Tl4InSbCl12 (space group P4/mmm, No. 123) by r2SCAN+rVV10 => V/N 27 Å^3/atom
BaCu2Sb2 (space group P4/nmm, No. 129) by OFR2 => V/N 23 Å^3/atom
GaSCl (space group Pmn21, No. 31) by r2SCAN+rVV10 => V/N 23 Å^3/atom
WO3 (space group Pbcn), +3.6% uniaxial strain along [001] by PBEsol => V/N 14 Å^3/atom; vs expt.: unstrained WO3 (P21/c): volume = 13.24 Å³/atom (diffraction)
Ir2ZnB (space group Cmcm, No. 63) by r²SCAN => V/N 12 Å^3/atom
ScMo2O6 (space group P21/c, No. 14) by r2SCAN+rVV10 => V/N 11 Å^3/atom
BaCuIn2 (space group Cmcm, No. 63) by r²SCAN => V/N 27 Å^3/atom
alpha-PbO2-type magnesium hydride, starting space group Pbcn by LDA => V/N 10 Å^3/atom; vs expt.: MgH2 (P42/mnm): volume = 10.27 Å³/atom (diffraction)
SbAs3Se6 (space group P21/m, No. 11), +0.8% uniaxial strain parallel to [100] by HSE06+D3 => V/N 25 Å^3/atom
Fe7Ga (space group I4/mmm, No. 139), under biaxial strain of -1.5% in the (110) plane by HSE06 => V/N 13 Å^3/atom
K2BaCeSe4 (space group P2/m, No. 10) by r2SCAN+rVV10 => V/N 33 Å^3/atom
AlB2P3 (space group P3m1, No. 156), +0.75% uniaxial strain parallel to [0001] by PBEsol+D3(BJ) => V/N 14 Å^3/atom
PbSiF6 (space group R-3m) by r²SCAN => V/N 12 Å^3/atom
cubic cesium cadmium chloride by B3PW91 => V/N 30 Å^3/atom; vs expt.: volume = 28.12 Å³/atom (diffraction)
C8H6N2O2Te4 (space group P-1, No. 2) by rVV10 => V/N 15 Å^3/atom
LaPd3In2 (space group Pnma, No. 62) by r²SCAN => V/N 20 Å^3/atom
BS2F3 (space group C2/c, No. 15) by r2SCAN+rVV10 => V/N 18 Å^3/atom
CaNi2Si2 (space group I4/mmm, No. 139) by r²SCAN => V/N 15 Å^3/atom
HgPt2O6 (space group Pnnm, No. 58) by PBEsol => V/N 11 Å^3/atom
LuSeCl (space group F-43m, No. 216) by r²SCAN => V/N 25 Å^3/atom
CaMg2P2 (space group P-3m1, No. 164) by r²SCAN => V/N 22 Å^3/atom
PdC10N2H10Cl6 (space group P-1, No. 2) by r2SCAN+rVV10 => V/N 13 Å^3/atom; vs expt.: volume = 13.83 Å³/atom (150 K, diffraction)
HfCuIn (space group Immm, No. 71) by PET-OMAD-S (machine-learned potential) => V/N 18 Å^3/atom
PbLaN (space group P4/nmm, No. 129) by SG4 => V/N 25 Å^3/atom
Cs2SnCl6 (cesium hexachlorostannate) (space group P-3m1, No. 164) by HSE06 => V/N 33 Å^3/atom; vs expt.: Cs2SnCl6 (Fm-3m): volume = 30.97 Å³/atom (diffraction)
Fe3Co2 (space group P-3m1, No. 164), under biaxial strain of -1.5% in the (0001) plane by PBEsol => V/N 12 Å^3/atom
Ta2H3 (space group R-3c, No. 167) by r²SCAN => V/N 9 Å^3/atom
Hf2Rh5Al (space group Pbam, No. 55) by r²SCAN => V/N 15 Å^3/atom
Co2Pt (space group P-3m1, No. 164), under biaxial strain of -1% in the (0001) plane by r2SCAN-L => V/N 13 Å^3/atom
CsK2InCl6 (space group R-3, No. 148) by PET-OMAD-S (machine-learned potential) => V/N 34 Å^3/atom
Cs2LaAgI6 (space group P-3m1) by vdW-DF3-opt1 => V/N 42 Å^3/atom
zincblende cadmium selenide (space group F-43m, No. 216), +3% uniaxial strain parallel to [110] by SevenNet-l3i5 (machine-learned potential) => V/N 30 Å^3/atom; vs expt.: unstrained CdSe (P63mc): volume = 28.05 Å³/atom (diffraction)